Calculated properties

crystal	symmetry	system	measured	theory	remark	result
NpBaK<sub>2</sub>F<sub>8</sub>	I-4m2	-	-	DFT-HSE06	-	calculated direct band gap 4.15 eV
BaSrCd3Hg	R3m	-	-	AM05	doubtful: it includes the strain energy of another functional's geometry	E<sub>f</sub> -0.33 eV/atom
InIrZrMg	F-43m	missing Mg atom (VMg), in the growth environment that most promotes this defect	-	r2SCAN with HSE06 band edges	further charges may be stable	formation energy ΔE<sub>f</sub> with the Fermi level at the center of the bandgap -0.50 eV
β-gallium oxide	C2/m	C–Ti defect pair (CO–TiGa)	-	PBE0	the host may rearrange around C_O(+2)	pairing energy (C<sub>O</sub> (q = +2) + Ti<sub>Ga</sub> (q = +1) ⇌ (C<sub>O</sub>–Ti<sub>Ga</sub>) (q = +3), positive means attraction) -0.59 eV
Mo3PtGaN	P213	-	-	DFT-r2SCAN	-	absorption cross section per particle volume (C<sub>abs</sub>/V) for a small sphere immersed in water, 400 to 700 nm 11 μm²/μm³; absorption cross section per particle volume (C<sub>abs</sub>/V) for a small sphere immersed in water, 700 to 1350 nm 3.8 μm²/μm³
Cs8At3Cl4	C2/m	-	-	r2SCAN+rVV10	-	electronic density of states N(E<sub>F</sub>) with SO coupling 0.05 per eV per atom
Nd$_3$NiGa$_{10}$	#47	-	-	DFT-r2SCAN	-	absorption cross section per particle volume (C<sub>abs</sub>/V) for a small sphere immersed in water, 400 to 700 nm 11 μm²/μm³; absorption cross section per particle volume (C<sub>abs</sub>/V) for a small sphere immersed in water, 700 to 1350 nm 4.1 μm²/μm³
Mg2Ti5C3	R-3m	-	-	DFT-r2SCAN	-	volume 14.4 A^3/atom
Sn<sub>2</sub>NiTi<sub>6</sub>	P-62m	-	-	DFT-r2SCAN	-	Ti 3d partial density of states at the Fermi level per eV per Ti atom 0.71; Ni 3d partial density of states at the Fermi level per eV per Ni atom 0.25; Sn 5s partial density of states at the Fermi level per eV per Sn atom 0.008; Sn 5p partial density of states at the Fermi level per eV per Sn atom 0.14
Ni<sub>5</sub>Cu<sub>2</sub>	C2/m	-	-	DFT-r2SCAN	-	spin polarization near the Fermi level -67.41 %; highest spin magnetic moment among all atomic sites 0.650 Bohr magnetons
MoTe<sub>2</sub> (molybdenum ditelluride)	P6<sub>3</sub>mc	-	MoTe2 (P21/m): formation enthalpy -84 kJ/mol, or -0.2902 eV/atom (powder, 298.15 K, quoted from O'Hare and Hope); MoTe2 (P63/mmc): cohesive energy 4.05 eV per atom (heats of formation), density 7.7 g/cm³	r2SCAN+rVV10	-	E_above_hull 8 meV atom⁻¹; atomization energy per atom 3.97 eV/atom; crystal density 7.45 g/cm^3; formation energy with SOC -0.289 eV/atom
InAu<sub>2</sub>La<sub>6</sub>	Immm	-	-	DFT-r2SCAN	-	volume 32.9 A^3/atom
Sr<sub>2</sub>P<sub>2</sub>Se<sub>6</sub>	P2<sub>1</sub>/c	at T = 600 K	-	r2SCAN+rVV10	-	frequency at 50% cumulative lattice thermal conductivity for 100 nm grains 32 cm⁻¹; frequency at 90% cumulative lattice thermal conductivity for 100 nm grains 88 cm⁻¹
GaAg<sub>2</sub>SrSi	C2	-	-	DFT-r2SCAN	-	volume 21.3 A^3/atom
InPt<sub>6</sub>Co	P4/mmm	under biaxial strain of -0.5% in the (001) plane	-	DFT-r2SCAN	not the ground state	calculated E<sub>gap</sub> 0.00 eV
BaSeO<sub>3</sub> (barium selenite)	R3c	-	-	DFT-r2SCAN	-	r2SCAN band gap without spin-orbit coupling 4.02 eV
CuO<sub>2</sub>F<sub>2</sub>	C2/m	-	-	SevenNet-0+D3(BJ) (machine-learned potential)	-	shear modulus (VRH average) 8.28 GPa; aggregate Young's modulus Y (VRH) 21.31 GPa; Poisson's ratio (Voigt–Reuss–Hill average) 0.287
Ni<sub>2</sub>SrAsN	Cmcm	-	-	DFT-r2SCAN	-	Sr 4d partial density of states at the Fermi level per eV per Sr atom 0.14; Ni 3d partial density of states at the Fermi level per eV per Ni atom 0.62; As 4s partial density of states at the Fermi level per eV per As atom 0.029; As 4p partial density of states at the Fermi level per eV per As atom 0.37; N 2p partial density of states at the Fermi level per eV per N atom 0.35
RuAgO<sub>3</sub>	R-3	-	-	DFT-r2SCAN	-	mean local plus induced spin moment per Ru atom 2.46 Bohr magnetons
Zr<sub>2</sub>ScCa<sub>3</sub>As<sub>6</sub>	C2/m	-	-	DFT-r2SCAN	-	mean atoms-in-molecules (AIM) charge on Ca 1.42 e; mean atoms-in-molecules (AIM) charge on Sc 1.68 e; mean atoms-in-molecules (AIM) charge on Zr 1.84 e; mean atoms-in-molecules (AIM) charge on As -1.60 e
W<sub>2</sub>TiO<sub>8</sub>	C2/m	-	-	G0W0@r2SCAN (with r2SCAN's spin-orbit coupling added)	-	calculated G0W0+SOC direct band gap 4.08 eV; calculated energy difference between the lowest direct and fundamental quasiparticle gaps (G₀W₀ including spin–orbit coupling) 0.05 eV
BiScO<sub>3</sub>(010)/SrF<sub>2</sub>(110)	-	-	-	r2SCAN+rVV10	-	work of separation W<sub>sep</sub> 1.04 J m⁻²; smallest cross-interface atomic separation 2.10 Å
SrLiGe<sub>2</sub>	Pnma	-	-	DFT-r2SCAN	-	E<sub>f</sub> -0.61 eV/atom
A15 Mo<sub>3</sub>Ge (221) surface	-	-	-	DFT-r2SCAN	-	electron work function 4.17 eV